First-principles data

## zinc blende AlAs
GFN1-xTB (tight binding) results
volume: 21.7 Å3/atom
measured: volume 22.67 Å³/atom (diffraction)

## V3O5 [P21/c]
r2SCAN+U results
volume: 11.2 Å3/atom
measured: volume 10.41 Å³/atom (diffraction)

## Sr5Cu2F12 [C2/m]
r2SCAN+rVV10 results
volume: 15.6 Å3/atom

## rock-salt ScSb [Fm-3m], at 3 GPa
DFT-r2SCAN results
volume: 24.5 Å3/atom
measured: ScSb (Fm-3m) at ambient pressure: volume 24.87 Å³/atom (diffraction)

## KLaS2 [R-3m], +3% biaxial strain in the (0001) plane
DFT (LDA) results
volume: 28.2 Å3/atom
measured: unstrained KLaS2 (R-3m): volume 28.79 Å³/atom (300 K, diffraction)

## sinoite (Si2N2O), uniaxial [010] strain of +2%
PET-OMat-S (machine-learned potential) results
volume: 12.3 Å3/atom
measured: unstrained Si2N2O (Cmc21): volume 11.76 Å³/atom (diffraction)

## half-Heusler TiCoAs [F-43m]
DFT-r2SCAN results
volume: 14.4 Å3/atom

## shandite-type Ni3Sn2S2 [R-3m], uniaxial [0001] strain of +2.4%
DFT (LDA) results
volume: 15.5 Å3/atom
measured: unstrained Ni3Sn2S2 (R-3m): volume 16.25 Å³/atom (diffraction)

## PbFeBr4 [C2/m]
r2SCAN+U+rVV10 results
volume: 30.5 Å3/atom

## LiSnP [P4/nmm]
DFT-PBEsol results
volume: 21.4 Å3/atom

## CaIrP [I41md]
DFT-r2SCAN results
volume: 19.1 Å3/atom

## BaHgGeS4 [Ama2]
DFT-PBE results
volume: 27.8 Å3/atom